## TiRhCu in #15, ε_biax = +4.5% in the (010) plane
r2SCAN meta-GGA results
lowest q = 0 optical phonon frequency ν_opt (minus sign if imaginary): 26.92 cm⁻¹

## Zn2SiO4 in I-42m
MACE-MPA-0 (machine-learned potential) results
lowest q = 0 optical phonon frequency ν_opt (minus sign if imaginary): 132.6 cm⁻¹

## BaSrZnGa in #160
PET-OMat-S (machine-learned potential) results
lowest q = 0 optical phonon frequency ν_opt (minus sign if imaginary): 48.91 cm⁻¹

## MgSiO3 post-perovskite
DFT (PBEsol) results
lowest q = 0 optical phonon frequency ν_opt (minus sign if imaginary): 207.5 cm⁻¹
one-third of the trace of the high-frequency dielectric tensor: 3.426
zero-frequency electronic refractive index (directional average): 1.851
measured: MgSiO3 (Pbca): electronic permittivity 2.66 (along c, 60 K, polarised infrared reflectance); MgSiO3 (clinoenstatite, P21/c): refractive index 1.654 (at 589 nm)

## Al3P2As in #31
GFN1-xTB (tight binding) results
lowest q = 0 optical phonon frequency ν_opt (minus sign if imaginary): 59.53 cm⁻¹

## Li2HgSiS3Se in Cm
HSE06 hybrid DFT results
lowest q = 0 optical phonon frequency ν_opt (minus sign if imaginary): 51.09 cm⁻¹

## Nb4Mo3Ir in #47
r2SCAN meta-GGA results
lowest q = 0 optical phonon frequency ν_opt (minus sign if imaginary): 95.10 cm⁻¹

## InGaBi2 in #156
r2SCAN meta-GGA results
remark: metallic, and in good metals electrons carry most of the heat; the lattice part leaves out scattering by electrons, so may be too high
lowest q = 0 optical phonon frequency ν_opt (minus sign if imaginary): 18.39 cm⁻¹
Tr(κ_L)/3 at 300 K: 4.636 W m⁻¹ K⁻¹
lattice thermal conductivity κ_⊥ (normal to c) at 300 K: 5.070 W m⁻¹ K⁻¹
isotopically pure lattice thermal conductivity κ_pure at 300 K, averaged over x, y and z: 4.653 W m⁻¹ K⁻¹